First-principles data

With DFT (r2SCAN), we obtain for Na2SrP4O12 (P4/nbm) a volume of 12.7 Å³ per atom. Experimentally, Na2SrP4O12 (P4/nbm) has a volume of 12.74 Å³/atom (diffraction).
Calculations on SrCaTi2N4 (#99) with DFT (PBEsol) yield a volume of 13.7 Å³ per atom.